Computed values

[r²SCAN] rhombohedral Al3ZnSc4 [No. 166]: elastic constant C11 = 182 GPa, elastic constant C12 = 45.7 GPa, elastic constant C13 = 18.6 GPa, elastic constant C33 = 210 GPa, elastic constant C44 = 43.1 GPa, elastic constant C14 = -37.2 GPa
[r²SCAN] trigonal Be2NaRb3F8 [No. 164]: enthalpy of formation = -3.30 eV per atom
[r²SCAN] monoclinic KSrN3H6 [No. 14]: shortest N–H bond length = 1.02 Å, shortest Sr–N bond length = 2.60 Å, shortest K–N bond length = 2.93 Å
[r²SCAN] CaY2S4 [Pnma]: electron DOS mass m_de = 0.70 m_0, N_c at 300 K = 1.5e+19 cm^-3, energy of the next conduction band above the lowest one = 0.20 eV, hole effective mass m_h* = 1.1 m_0, effective hole mass for density of states calculations = 1.6 m_0, 300 K effective density of valence-band states N_V = 5.2e+19 cm^-3
[r²SCAN] trigonal TiHfN [No. 156]: lightness (L*) = 74, a* value = 0.00, b* value = 3, chroma C* = 3
[HSE] Ruddlesden–Popper Ta2SrK2O7: computed min. direct gap = 4.027 eV
[HSEsol] HfTi5C6 [P-3m1]: computed energy band gap = 0.00 eV
[r²SCAN] tetragonal Al4Zn3MgBa2 [No. 115]: mean Bader effective charge Q_B of Ba = 1.16 e, mean Bader effective charge Q_B of Mg = 1.36 e, mean Bader effective charge Q_B of Zn = -0.98 e, mean Bader effective charge Q_B of Al = -0.18 e
[r²SCAN] Heusler SnPd2Tb: energy below which phonons contribute half of the electrical resistivity at 77 K = 3.0 meV
[r2SCAN+rVV10] monoclinic HfZn2O4 (100) [No. 12]: E_surf = 0.76 J/m^2
[r²SCAN] ZrS2 [Fd-3m], at 600 K: frequency at which the normalised accumulated lattice thermal conductivity reaches 50% = 41 1/cm, frequency at which the normalised accumulated lattice thermal conductivity reaches 90% = 83 1/cm
[r²SCAN] tetragonal Al4CuIr3Y2 [No. 115]: Fermi-level DOS projected onto Y 4d orbitals (per eV per Y atom) = 0.70, Fermi-level DOS projected onto Ir 5d orbitals (per eV per Ir atom) = 0.52, Fermi-level DOS projected onto Cu 3d orbitals (per eV per Cu atom) = 0.17, Fermi-level DOS projected onto Al 3p orbitals (per eV per Al atom) = 0.45
[r2SCAN+rVV10] SrPa2O6 [P-3m1], (01-11) surface: E_surf = 0.97 J/m^2
[r²SCAN] tetragonal InAuMg2S4 [No. 121]: n_o = 2.394, n (E ∥ c) = 2.288
[r²SCAN] orthorhombic Sr3Si4 [No. 71]: average imaginary part of the interband relative permittivity (800–2500 nm) = 17
[r2SCAN with HSE06 band edges] sillenite TiBi12O20, V_{Bi} defect, optimal growth conditions for forming the defect: ΔH_f (E_F = E_VBM + E_g/2) = 2.05 eV
[r2SCAN+rVV10 with HSE06 band edges] CsTmS2 [R-3m], S vacancy, in the growth that favours it most (remark: further charges may be stable): defect formation energy at the valence band maximum (q = +2) = -3.44 eV, defect formation energy at the valence band maximum (q = +1) = -1.58 eV, defect formation energy at the valence band maximum (q = 0) = 1.30 eV
[r2SCAN+U+rVV10] monoclinic MnAg3Br7 [No. 8]: μ_0M_s = 0.12 T, spin polarization at the Fermi level = 35 %
[r²SCAN] rhombohedral Sn2Li5 [No. 166]: mean phonon frequency ⟨ω⟩ for Li atoms = 284 1/cm, mean phonon frequency ⟨ω⟩ for Sn atoms = 91 1/cm
[r2SCAN+rVV10] cubic Bi4Pt3La3 [No. 220]: imaginary part of the interband dielectric function at 3 eV = 16, imaginary part of the interband dielectric function at 5 eV = 10
[GGA-PBEsol] tetragonal AuBr [No. 141]: atomic volume = 27.8 Å^3/atom [experiment: volume = 27.85 Å³/atom (diffraction)]
[r²SCAN] TlZn(SO4)Cl [P21/c]: per-atom electron population of the occupied S(3p) states = 1.2, centroid of the occupied S 3p PDOS (E_VBM = 0) = -6.53 eV, per-atom electron population of the occupied Cl(3p) states = 5.6, centroid of the occupied Cl 3p PDOS (E_VBM = 0) = -1.48 eV, per-atom electron population of the occupied O(2p) states = 4.9, centroid of the occupied O 2p PDOS (E_VBM = 0) = -3.30 eV
[r2SCAN+rVV10] monoclinic TaBiF8 [No. 11]: Pugh's ductility index (B/G) = 2.14, speed of longitudinal sound waves = 2.91 km s⁻¹, transverse wave speed c_T = 1.56 km s⁻¹, average sound velocity = 1.75 km s⁻¹, Debye temperature (Θ_D) = 213 K, lower limit of lattice thermal conductivity = 0.56 W/(m K)
[r²SCAN] orthorhombic Pt3Pd3Ni2 [No. 71]: computed band gap with SOC = 0.00 eV
[HSE] hexagonal Nb2Ba4O9 [No. 176], Cl_{O} defect, 12i Wyckoff site with reduced coordinates (0.11, 0.36, 0.61): (+1/0) donor level above the valence band = 3.73 eV, (+1/0) donor level below the conduction band = 1.43 eV, (0/-1) acceptor level above the valence band = 4.16 eV, (0/-1) acceptor level below the conduction band = 1.00 eV
[r2SCAN+U] monoclinic Mn6O7F5 [No. 5]: computed direct band gap = 1.10 eV
[r²SCAN] monoclinic Nd2PrCe3N6 [No. 12]: per-atom electron population of the occupied Ce(5d) states = 1.6, centroid of the occupied Ce 5d PDOS (E_F = 0) = -2.88 eV, per-atom electron population of the occupied Ce(4f) states = 1.0, centroid of the occupied Ce 4f PDOS (E_F = 0) = -1.13 eV, per-atom electron population of the occupied Pr(5d) states = 1.6, centroid of the occupied Pr 5d PDOS (E_F = 0) = -2.59 eV
[r2SCAN+D4] Zr3TaSe8 [P-3m1]: barrier height for layer gliding = 2.14 meV Å⁻², barrier height for layer gliding (at the higher-barrier gap where there are two) = 2.14 meV Å⁻²
[r²SCAN] tetragonal InLaY2O [No. 123]: density of states N(E) averaged over approximately E_F ± 0.2 eV = 0.630 states/eV per atom, Drude plasma energy ħω_p averaged over directions = 3.841 eV, in-plane Drude plasma frequency = 3.810 eV, c-axis unscreened plasma energy = 3.901 eV, bulk resistivity × MFP, directional mean = 15.89 10⁻¹⁶ Ω m², basal-plane resistivity scaling figure of merit (ρ_0λ) = 15.98 10⁻¹⁶ Ω m²
[HSE] monoclinic TaBiBa2O6: computed energy band gap = 3.54 eV [experiment: TaBiBa2O6 (R-3): band gap = 3.2 eV (film, 40 nm, optical absorption)]
[r2SCAN+rVV10] Y2SnTe [I41/amd]: per-atom electron population of the occupied Te(5s) states = 1.6, centroid of the occupied Te 5s PDOS (E_F = 0) = -12.09 eV, per-atom electron population of the occupied Te(5p) states = 4.5, centroid of the occupied Te 5p PDOS (E_F = 0) = -3.78 eV
[r²SCAN] Ti3WMo2B4 [Amm2]: electric field gradient (EFG) V_zz at tungsten nuclei = -6.08 ×10²¹ V/m², EFG asymmetry parameter η at the W site = 0.60, electric field gradient (EFG) V_zz at molybdenum nuclei = -3.54 ×10²¹ V/m², EFG asymmetry parameter η at the Mo site = 0.13, absolute value of eQV_zz/h at the molybdenum nucleus = 1.88 MHz, highest zero-field quadrupole resonance frequency of the Mo nuclei = 0.563 MHz